Calculated properties

| compound | symmetry | system | method | remark | result | expt. |
|---|---|---|---|---|---|---|
| Ti2SnO | P63/mmc | - | DFT (r2SCAN) | - | theoretical density 6.512 g/cc; mean NN distance 2.317 angstrom; cell length a 3.244 angstrom; c lattice constant 12.90 angstrom; mean bond length between the O site and its 6 nearest neighbours 2.118 angstrom | - |
| tetragonal Si3Ge (210) [diamond structure (310)]/monoclinic CaAl4O7 (100) interface | - | - | r2SCAN+rVV10 | - | work of interfacial separation 1.41 J/m2; shortest nearest-neighbor distance across the interface 1.69 angstrom; interface dipole 1.78 eV | - |
| AlPO4 | P2_1, no. 4 | - | r2SCAN + spin-orbit coupling | - | valence-band spin splitting 0.00 meV; magnitude of the conduction-band spin splitting 0.00 meV | - |
| ZrPt2Cu2 | C2/m | - | DFT (r2SCAN) | - | unscreened Drude plasma frequency ħω_p 4.88 eV; minimum principal-axis bare plasma energy ħω_p,min 3.99 eV; lowest plasmon excitation energy 21.66 eV; total solar absorptance of an opaque surface 44 %; luminous transmittance of a 10 nm thick film 20 %; spectral width of the hyperbolic regime 0.00 eV | - |
| Y3Pt | Pnma, no. 62 | - | DFT (r2SCAN) | - | theoretical density 6.83 g/cc; signed distance to the hull of all other phases (positive above) -7 meV per atom; atomization energy per atom 5.27 eV per atom; density of states at the Fermi energy 0.98 per eV per atom | - |
| CaLu2O4 | Pnma, no. 62 | - | r2SCAN0 | - | static relative permittivity 26.4 | - |
| TlAu2InTe4 | I222 | temperature: 600, bands: hse06, carriers: holes, doping: 19 | perturbation theory (r2SCAN) | - | ε_inf specified in the AMSET settings 10.7 | - |
| Ac3SnC | Pm-3m, no. 221 | - | r2SCAN+rVV10 | - | modulus of elasticity in shear 37 GPa; tensile modulus 92 GPa | - |
| NaLaP2O7 | Pnma, no. 62 | - | DFT (r2SCAN) | - | calculated band gap 5.40 eV | - |
| Pd4Cu4Au | I4/mmm, no. 139 | - | DFT (r2SCAN) | - | DOS at the Fermi level 0.50 per eV per atom | - |
| AlAs | P42/mnm | -3.6% uniaxial strain along [110] | DFT (r2SCAN) | - | volume 23.6 Å³ per atom | unstrained AlAs (F-43m): volume 22.67 Å³/atom (diffraction) |
| Pt2AgGa | P4/mmm, no. 123 | - | G₀W₀@r2SCAN | - | τe at 2 eV (G₀W₀) 14.4 fs; inelastic mean free path (IMFP) of 2 eV electrons from G₀W₀ 14.2 nm; inelastic mean free path (IMFP) of 5 eV electrons from G₀W₀ 3.2 nm; τh at 2 eV (G₀W₀) 10.2 fs; inelastic scattering length of holes at 2 eV in the G0W0 approximation 2.97 nm | - |
| KGaSi | P6_3/mmc, no. 194 | - | DFT (LDA) | - | formation energy from the elements -0.13 eV per atom | - |
| PtSnO4 | P2/m, no. 10 | - | DFT (r2SCAN) | - | theoretical density 9.10 g/cc; signed distance to the hull of all other phases (positive above) 27 meV per atom; atomization energy per atom 4.60 eV per atom | - |
| amorphous Nb2O5 | - | carbon-on-oxygen substitution (C_O), avg. over sites | hybrid DFT (HSE06) | this method failed its lab check; a learned potential made the glass | ε(2+/+) − Ev 3.58 eV; Ec − ε(2+/+) 0.74 eV; ε(+/0) − Ev 3.06 eV; Ec − ε(+/0) 1.26 eV; ε(2+/0) − Ev 3.32 eV; Ec − ε(2+/0) 1.00 eV | - |
| Bi2IrVTe6 | P-1 | - | r2SCAN+rVV10 | the magnetic order is undecided | site magnetic moment (max.) 2.14 μ_B; net magnetization 0.08 T; magnitude of the spin polarisation of the Fermi-level density of states 37 % | - |
| InGa2AlP4 | Pmm2, no. 25 | neutral antisite phosphorus on the indium sublattice (P_In), 32-atom simulation cell | hybrid DFT (HSE06) | - | calculated maximum bandgap in the neighbourhood of the Fermi energy 0.681 eV | - |
| SrAu2Ga | Pnma | - | DFT (r2SCAN) | - | spectral width of the hyperbolic regime 0.00 eV; mean imaginary part of the interband dielectric function from 800 to 2500 nm 42 | - |
| SrCa2As2 | P-3m1, no. 164 | hole transport | HSE06 + spin-orbit coupling | - | thermopower at 600 K for a doping level of 1e+18 cm⁻³ 604 μV K⁻¹; thermopower at 600 K for a doping level of 1e+19 cm⁻³ 407 μV K⁻¹; thermopower at 600 K for a doping level of 1e+20 cm⁻³ 220 μV K⁻¹; thermopower at 600 K for a doping level of 1e+21 cm⁻³ 93 μV K⁻¹ | - |
| CaPdPt2 | R-3m, no. 166 | - | DFT (r2SCAN) | metallic, and in good metals electrons carry most of the heat | ratio of bulk modulus to shear modulus 2.47; longitudinal sound velocity 4.36 km s⁻¹; transverse elastic wave velocity vt 2.23 km s⁻¹; Debye-averaged speed of sound 2.50 km s⁻¹; Debye temperature 283 K; theoretical minimum κL 0.71 W m-1 K-1 | - |
| NbN | Fm-3m | - | MACE-MPA-0 (machine-learned potential) | - | polycrystalline longitudinal sound velocity 7.220 km s⁻¹; shear sound speed (polycrystalline) 2.813 km s⁻¹; ΘD (elastic) 426.6 K | Debye temperature 363 K (calorimetric, heat capacity); NbN (hexagonal epsilon-NbN, P63/mmc): longitudinal speed of sound 8.77 km/s (ceramic, 300 K, ultrasonic interferometry), transverse speed of sound 4.91 km/s (ceramic, 300 K, ultrasonic interferometry) |
| cubic InAs (100)/cubic InP (100) heterojunction, lattice match 2 | - | - | r2SCAN+rVV10 | - | barrier height for holes going from InAs to InP 0.32 eV | - |
| C12H14Cl2N2Zn | C2/c, no. 15 | - | r2SCAN+rVV10 | - | formation energy from the elements -0.22 eV per atom | - |
| stannite-type CuZn2InS4 | - | - | DFT (r2SCAN) | - | maximum longitudinal piezoelectric coefficient e33* 0.21 C/m2; max. longitudinal piezo coefficient d 2.3 pC/N; largest shear piezoelectric strain coefficient 5.3 pC/N; magnitude of dh 0.0 pC/N; largest longitudinal piezoelectric voltage constant 27.2 mV m/N; maximum piezoelectric coupling k² for the thickness mode 0.4 % | - |
| WIr2Zn2 | Cmmm, no. 65 | - | DFT (r2SCAN) | - | EFG tensor eigenvalue Vzz for W 4.57 ×10²¹ V/m²; W quadrupolar asymmetry parameter ηQ 0.12; EFG tensor eigenvalue Vzz for Zn -1.29 ×10²¹ V/m²; Zn quadrupolar asymmetry parameter ηQ 0.00; abs(CQ) for Zn 3.79 MHz; highest ν_NQR(Zn) 1.14 MHz | - |
| NiCuIn4 | P4/mmm, no. 123 | (1 0 1) surface, 14.3 Å thick | OFR2 | - | WF 4.05 eV | - |
| P63/mmc WS2(0001) on I-42d CuInSe2(110) | - | - | r2SCAN+rVV10 | - | work of interfacial separation 0.237 J/m2; shortest nearest-neighbor distance across the interface 3.28 angstrom; interface dipole -0.0426 eV | - |
| Sc3IrO6 | R-3 | - | DFT (r2SCAN) | - | volume 11.7 Å³ per atom | - |
| Mg2SeTe | R-3m, no. 166 | - | PET-OMAD-S (machine-learned potential) | - | stiffness matrix element C44 38.58 GPa; Voigt-Reuss-Hill Poisson ratio ν_VRH 0.234; polycrystalline longitudinal sound velocity 4.670 km s⁻¹; shear sound speed (polycrystalline) 2.751 km s⁻¹; ΘD (elastic) 319.5 K | - |
| HfZrFeSi2 | C2/m, no. 12 | - | DFT (r2SCAN) | - | formation energy from the elements -0.76 eV per atom | - |
| Ga2Te2Se | Cc | electrons | r2SCAN + spin-orbit coupling | - | maximum PF/τ at room temperature with a Seebeck coefficient of at least 100 μV/K in magnitude 21 ×10¹⁰ W/(m K² s) | - |
| La2AgBiS5 | Pnma | - | DFT (r2SCAN) | - | energy above hull (E_hull) 0.0 meV per atom; atomization energy per atom 4.65 eV per atom; theoretical density 5.82 g/cc; E_form (SOC) -1.520 eV per atom | - |